DFT-PBEsol gives half-Heusler ScPtSb (space group F-43m) (remark: without LO-TO splitting) a maximum zone-center phonon frequency (no LO-TO splitting) of 229 cm⁻¹.
SevenNet-0 (machine-learned potential) gives HgMgBi (space group P4/nmm) (remark: without LO-TO splitting) a maximum zone-center phonon frequency (no LO-TO splitting) of 190 cm⁻¹.
WC gives wurtzite ZnO (space group P63mc) (+2.25% uniaxial strain along [0001], other dimensions held) (remark: without LO-TO splitting) a maximum zone-center phonon frequency (no LO-TO splitting) of 528 cm⁻¹. As measured, ZnO (P63mc) has a highest zone-centre phonon of 552 cm⁻¹ (the silent B1 mode, at 10 K, by inelastic neutron scattering, on a single crystal).
PET-OMAD-S (machine-learned potential) predicts that Ga$_{2}$IrLi (space group Fm-3m) (pressurized to 3 GPa) (remark: without LO-TO splitting) has a maximum zone-center phonon frequency (no LO-TO splitting) of 382 cm⁻¹.
DFT-PBEsol gives MgS$_{3}$Zn$_{2}$ (space group P3m1) (remark: without LO-TO splitting) a maximum zone-center phonon frequency (no LO-TO splitting) of 379 cm⁻¹.
DFT-PBEsol predicts that FeSbV (space group F-43m) (pressurized to 4 GPa) (remark: without LO-TO splitting) has a maximum zone-center phonon frequency (no LO-TO splitting) of 294 cm⁻¹.
DFT-PBEsol gives zinc-blende SZn (space group F-43m) (pressurized to 5 GPa) (remark: without LO-TO splitting) a maximum zone-center phonon frequency (no LO-TO splitting) of 307 cm⁻¹. Experimentally, SZn (F-43m) at ambient pressure has a highest zone-centre phonon of 278 cm⁻¹ (at 16 K, by Raman scattering).
r²SCAN+rVV10 gives BiBrSe$_{4}$Sn$_{3}$ (space group Cm) (remark: without LO-TO splitting) a maximum zone-center phonon frequency (no LO-TO splitting) of 167 cm⁻¹.
PET-OMAD-S (machine-learned potential) gives CdHf$_{2}$ (space group I4/mmm) (remark: without LO-TO splitting) a maximum zone-center phonon frequency (no LO-TO splitting) of 141 cm⁻¹.
DFT-PBEsol predicts that AsGa (pressurized to 6 GPa) (remark: without LO-TO splitting) has a maximum zone-center phonon frequency (no LO-TO splitting) of 287 cm⁻¹. Experiment gives AsGa (F-43m) at ambient pressure a highest zone-centre phonon of 268.2 cm⁻¹ (far-infrared ellipsometry).
optB86b-vdW gives rock-salt CV (space group Fm-3m) (remark: without LO-TO splitting) a maximum zone-center phonon frequency (no LO-TO splitting) of 556 cm⁻¹.
r²SCAN+rVV10 predicts that Be$_{2}$F$_{7}$K$_{3}$ (space group C222$_{1}$) (remark: without LO-TO splitting) has a maximum zone-center phonon frequency (no LO-TO splitting) of 898 cm⁻¹.
DFT-PBEsol gives antifluorite Li$_{2}$Se (space group Fm-3m) (remark: without LO-TO splitting) a maximum zone-center phonon frequency (no LO-TO splitting) of 352 cm⁻¹.
DFT-PBE predicts that MgO (space group P63mc) (remark: without LO-TO splitting) has a maximum zone-center phonon frequency (no LO-TO splitting) of 637 cm⁻¹. Experimentally, MgO (rocksalt, Fm-3m) has a highest zone-centre phonon of 396 cm⁻¹ (single crystal, 300 K, infrared spectroscopic ellipsometry).
r²SCAN+rVV10 gives AsITe (space group P3m1) (remark: without LO-TO splitting) a maximum zone-center phonon frequency (no LO-TO splitting) of 218 cm⁻¹.
DFT-PBEsol predicts that AgCuSn (space group R3m) (remark: without LO-TO splitting) has a maximum zone-center phonon frequency (no LO-TO splitting) of 191 cm⁻¹.
rigid-ion Morse (force field) gives MgO$_{2}$Zn (space group R3m) (+0.75% isotropic strain within the (0001) plane) (remark: without LO-TO splitting) a maximum zone-center phonon frequency (no LO-TO splitting) of 641 cm⁻¹.
PET-OMat-S (machine-learned potential) gives LaAu2B2 (space group I4/mmm) (remark: without LO-TO splitting) a maximum zone-center phonon frequency (no LO-TO splitting) of 794 cm⁻¹.
r²SCAN+rVV10 gives α-BLi$_{3}$N$_{2}$ (remark: without LO-TO splitting) a maximum zone-center phonon frequency (no LO-TO splitting) of 1725 cm⁻¹.
MACE-MPA-0 (machine-learned potential) predicts that K2SrC2O6 (space group R-3m) (remark: without LO-TO splitting) has a maximum zone-center phonon frequency (no LO-TO splitting) of 1371 cm⁻¹.
PET-OMAD-S (machine-learned potential) gives C$_{2}$PtRb$_{2}$ (space group P-3m1) (at the lattice parameters of Cs$_{2}$PtC$_{2}$) (remark: without LO-TO splitting) a maximum zone-center phonon frequency (no LO-TO splitting) of 1771 cm⁻¹. As measured, unstrained C2PtRb2 (P-3m1) has a highest zone-centre phonon of 1833 cm⁻¹ (powder, Raman).
DFT-r2SCAN predicts that BaHf$_{2}$O$_{6}$Sr (space group Cmcm) (remark: without LO-TO splitting) has a maximum zone-center phonon frequency (no LO-TO splitting) of 818 cm⁻¹.
DFT-PBE gives ZnTeO4 (space group Pnma) (remark: without LO-TO splitting) a maximum zone-center phonon frequency (no LO-TO splitting) of 774 cm⁻¹.
DFT-PBEsol gives CdHgZnTe3 (space group P3m1) (remark: without LO-TO splitting) a maximum zone-center phonon frequency (no LO-TO splitting) of 178 cm⁻¹.
DFT-PBEsol predicts that L10 AuCu (space group P4/mmm) (remark: without LO-TO splitting) has a maximum zone-center phonon frequency (no LO-TO splitting) of 204 cm⁻¹.
DFT-r2SCAN predicts that Ca$_{3}$Li$_{4}$N$_{6}$Si$_{2}$ (space group C2/m) (remark: without LO-TO splitting) has a maximum zone-center phonon frequency (no LO-TO splitting) of 894 cm⁻¹.
r²SCAN+rVV10 predicts that Ba$_{2}$CNO$_{5}$Re (space group P4mm) (remark: without LO-TO splitting) has a maximum zone-center phonon frequency (no LO-TO splitting) of 2073 cm⁻¹.
DFT-PBEsol gives hexagonal O$_{3}$Y$_{2}$ (space group P-3m1) (remark: without LO-TO splitting) a maximum zone-center phonon frequency (no LO-TO splitting) of 504 cm⁻¹. In the lab, O3Y2 (Ia-3) shows a highest zone-centre phonon of 592 cm⁻¹ (powder, Raman).
r²SCAN+rVV10 gives Ge$_{2}$S$_{2}$Sb$_{2}$Se$_{2}$Te (space group P-3m1) (remark: without LO-TO splitting) a maximum zone-center phonon frequency (no LO-TO splitting) of 261 cm⁻¹.
PBE+D3 predicts that hcp Mg (space group P6$_{3}$/mmc) (remark: without LO-TO splitting) has a maximum zone-center phonon frequency (no LO-TO splitting) of 262 cm⁻¹. Experimentally, it has a highest zone-centre phonon of 7.23 THz (hcp, 290 K, Γ3+ mode, from force-constant fit to measured phonon data).
PET-OMAD-S (machine-learned potential) predicts that WC-type NbN (space group P-6m2) (+2% biaxial strain in the (11-20) plane) (remark: without LO-TO splitting) has a maximum zone-center phonon frequency (no LO-TO splitting) of 499 cm⁻¹.
DFT-r2SCAN gives trirutile LiNbO$_{6}$W (remark: without LO-TO splitting) a maximum zone-center phonon frequency (no LO-TO splitting) of 975 cm⁻¹.